Experimental results

- Co (β, fcc, Fm-3m, 4 atoms per cell, in vacuo): volume of the unit cell (experimental) 44.66 Å³
- Pt2Ge (C22, P-62m, 9 atoms per cell): volume of the unit cell (experimental) 135.6 Å³
- Y2Si2O7 (P-1, 44 atoms per cell, diffraction): volume of the unit cell (experimental) 523.2 Å³
- GaH5C5I3N (P-1, 30 atoms per cell, 123 K, diffraction): volume of the unit cell (experimental) 563.5 Å³